Computed values

Tm(10-11) on cubic BN(110) by r2SCAN+rVV10 -> shortest film–substrate distance 2.27 angstrom, interface dipole potential step ΔV -1.51 eV
In4AlGaP2Sb4 (P1) by r2SCAN -> heat of formation -0.3 eV atom⁻¹
Sr2RuGa (R3m) by HSE06 -> N(E) within ~0.2 eV of EF 0.828 states/eV per atom
In4GaN5 (R3m) by HISS -> computed Eg^dir 1.404 eV; vs experiment: Ga0.2In0.8N (alloy, P63mc): band gap 0.98 eV (film, 10 K, photoluminescence)
BaPdAlIn (R3m) by PET-MAD-S 1.6 (machine-learned potential) -> lowest q = 0 optical phonon frequency ν_opt (minus sign if imaginary) 73.72 cm⁻¹
Ti3Ir2CuGa2Al (Amm2) by LDA (remark: doubtful: it includes the strain energy of another functional's geometry) -> heat of formation -0.7 eV atom⁻¹
Ga2AlSb3(100) surface (Cmc2_1), 19.4 Å film by HSE06 -> CBM depth below vacuum 3.6 eV
KLa2F7 (Cmmm) by r2SCAN -> lowest q = 0 optical phonon frequency ν_opt (minus sign if imaginary) -72.66 cm⁻¹, average ε∞ 2.086, n∞ (orientational average) 1.444
cotunnite-type barium fluoride, n-type conduction by r2SCAN with spin–orbit coupling -> maximum S²σ/τ at 300 K for abs(S) ≥ 100 μV/K 3.8 ×10¹⁰ W/(m K² s), maximum S²σ/τ at 600 K for abs(S) ≥ 100 μV/K 14 ×10¹⁰ W/(m K² s)
TaC(100) deposited on trigonal Si3N4(10-10) by r2SCAN+rVV10 with HSE06 band edges (remark: this method failed a lab check: a barrier's change between two metals on one substrate) -> barrier height ΦBn 3.44 eV, barrier height ΦBp 2.71 eV
CsK2AgS2 (Pnnm) by r2SCAN with spin–orbit coupling -> VB spin splitting 0.00 meV, valence-band spin-splitting constant 0.00 eV Å, conduction band spin-splitting energy 0.00 meV, conduction-band spin-splitting coefficient α 0.00 eV Å
Ca2NbO3N (Cmc2_1), n-type conduction by r2SCAN with spin–orbit coupling -> thermoelectric power (TEP) at 300 K with doping of 1e+18 per cubic centimetre -531 μV/K, thermoelectric power (TEP) at 300 K with doping of 1e+19 per cubic centimetre -337 μV/K, thermoelectric power (TEP) at 300 K with doping of 1e+20 per cubic centimetre -172 μV/K, thermoelectric power (TEP) at 300 K with doping of 1e+21 per cubic centimetre -68 μV/K
NaGa2Br3 (I4/mmm) by r2SCAN with spin–orbit coupling -> band gap Eg including spin-orbit coupling (r2SCAN) 2.01 eV
Ca2TaN3 (Cmc2_1) by HSE06 -> computed smallest direct band-gap energy Eg,dir 4.16 eV, computed Eg (with SOC) 4.04 eV, computed direct band gap with SOC 4.09 eV
Dy3Au3Sb4 (I-43d) by r2SCAN -> vibrational free energy F_vib at T = 50 K 18 meV atom⁻¹, vibrational free energy F_vib at T = 100 K 10 meV atom⁻¹, vibrational free energy F_vib at T = 200 K -19 meV atom⁻¹, vibrational free energy F_vib at T = 298 K -60 meV atom⁻¹, vibrational free energy F_vib at T = 600 K -231 meV atom⁻¹, vibrational free energy F_vib at T = 1000 K -518 meV atom⁻¹
Hf5In2C3 (R-3m) by r2SCAN -> real dielectric function ε1(633 nm) 5.5, imaginary relative permittivity (2nk) at 633 nm 19